Simulation summary

HgMgTe2 (P-4m2) by r²SCAN+rVV10 => bulk elastic modulus 41 GPa
monoclinic Y2O3 (C2/m) by r2SCAN meta-GGA => bulk elastic modulus 154 GPa; vs experimental value: bulk modulus = 155 GPa (powder, pressure-volume equation of state)
TaTi2O2N (Amm2) by DFT (PBEsol) => bulk elastic modulus 253 GPa
Y2TeH4 (R-3m) by DFT (PBEsol) => bulk elastic modulus 81 GPa
Ti4N3 (C2/m) by r2SCAN meta-GGA => bulk elastic modulus 238 GPa
Na3PaS4 (Cmmm) by r2SCAN meta-GGA => bulk elastic modulus 38 GPa
C13H16Br2Zr (P-1) by r²SCAN+rVV10 => bulk elastic modulus 10 GPa
AgPt9CsSiSb2 (Amm2) by r2SCAN meta-GGA => bulk elastic modulus 81 GPa
Ca2MgCu6 (P-3m1) by r2SCAN meta-GGA => bulk elastic modulus 65 GPa
Ru6MnTi5 (Immm) by r2SCAN meta-GGA => bulk elastic modulus 223 GPa
Ir2ZrHfSr (I-4m2) by r2SCAN meta-GGA => bulk elastic modulus 119 GPa
AlTiZr2 (P4/mmm) by r2SCAN meta-GGA => bulk elastic modulus 95 GPa